{"formula": "L12 FeNi3", "sg": "Pm-3m", "case": "pH: 7", "xc": "a Pourbaix diagram (r2SCAN, with tabulated energies of ions and oxides)", "energy above the Pourbaix hull at pH = 7 and E = 1.23 V [eV atom⁻¹]": 2.68, "dissolved plus gaseous atom fraction on an O- and H-free basis (pH = 7, E = 1.23 V) [%]": 62, "V(O-containing solid products)/V(parent) at pH 7, E = 1.23 V": 0.8}